Computed values

compound & space group & system & functional & result & measured \\
\hline
Nb2AlC MAX phase & P63/mmc & - & r²SCAN & unit-cell edge length a 3.106 Å; lattice parameter c 13.93 Å; ρ$_{calc}$ 6.415 g/cm^3; mean nearest-neighbour (NN) spacing 2.354 Å; Al–neighbour distance averaged over the 12 closest atoms 2.987 Å & a = 3.107, c = 13.888 Å (X-ray diffraction), density 6.44 g/cm³ (ceramic) \\
(0001) BaNi$_{2}$As$_{2}$O$_{8}$ surface & R$\bar{3}$ & top layer half a layer of Ba, then O, from the bulk band edges & HSE06 & surface electron affinity χ 1.0 eV & - \\
Pd$_{3}$NbMg$_{2}$ & P4/mmm & - & r²SCAN & interband ε$_{2}$ at 0.5 eV 69; interband ε$_{2}$ at 0.75 eV 53; interband ε$_{2}$ at 1 eV 41; interband ε$_{2}$ at 1.25 eV 30; interband ε$_{2}$ at 1.5 eV 27; interband ε$_{2}$ at 2 eV 15 & - \\
H$_{2}$InBr$_{5}$ & P1 & - & HSE06+D3(BJ) & lowest optical phonon frequency at Γ (imaginary shown as negative) 34.68 cm⁻¹ & - \\